Simulation summary

In experiments on Bi2 O1 S2 (tetragonal layered, CeOBiS2 type, P4/nmm), the band gap is 0.99 eV (powder, diffuse reflectance). Bi2 O1 S2 (C2/m) was studied in r2SCAN meta-GGA, where its r2SCAN-calculated gap in the absence of spin-orbit effects equals 1.65 eV.